DFT results

DFT (r2SCAN) predicts that AlCa2Ga4Pd3 [P-4m2, no. 115] has an E_form of -0.7 eV atom⁻¹.
r2SCAN+rVV10 gives AgFrPuS3 [Cmcm, no. 63] an E_form of -1.4 eV atom⁻¹.
BEEF-vdW predicts that ScPd2Cu [P4/mmm] has an E_form of -0.7 eV atom⁻¹.
hybrid DFT (HSE06) gives Pt2Te [P63/mmc, no. 194] an E_form of -0.3 eV atom⁻¹.
revTPSS predicts that CdPb2Se4Sn [R3m, no. 160] (remark: doubtful: it includes the strain energy of another functional's geometry) has an E_form of -0.5 eV atom⁻¹.
SCAN gives wittichenite BiCu3S3 an E_form of -0.2 eV atom⁻¹. Measurements on it find a formation enthalpy of -210 kJ/mol, or -0.311 eV per atom (at 298 K, by electromotive force measurements).
r2SCAN+rVV10 gives C16H12O2S9 [P-1, no. 2] an E_form of 0.0 eV atom⁻¹.
r2SCAN+rVV10 gives Cu2O6SeSi [P21/c, no. 14] an E_form of -1.5 eV atom⁻¹.